{"compound": "AlAsHf4N2", "space_group": "P-6m2", "method": "HISS", "volume [Å^3/atom]": 15}
{"compound": "scandium indium aluminum nitride Sc2In2AlN5", "space_group": "R3m", "method": "optB88-vdW", "volume [Å^3/atom]": 11}
{"compound": "Y5NiAu4", "space_group": "P4/mmm", "method": "r²SCAN", "volume [Å^3/atom]": 22}
{"compound": "intermetallic Hf2Mn3Fe", "space_group": "R-3m", "system": "-1% axial strain in the [0001] direction", "method": "HSE06", "remark": "doubtful", "volume [Å^3/atom]": 17}
{"compound": "lanthanum ruthenium platinum silicide La2RuPtSi6", "space_group": "Amm2", "method": "PBEsol", "volume [Å^3/atom]": 18}
{"compound": "As3Ga2In4P3", "space_group": "P3m1", "system": "pressure: 1 GPa", "method": "PET-OMat-S (machine-learned potential)", "volume [Å^3/atom]": 26}
{"compound": "ilmenite-type GeMgO3", "method": "r²SCAN", "volume [Å^3/atom]": 10, "experiment": "volume = 9.67 Å³/atom (diffraction)"}
{"compound": "Ba3HfSnPbO9", "space_group": "P3m1", "method": "r²SCAN", "volume [Å^3/atom]": 15}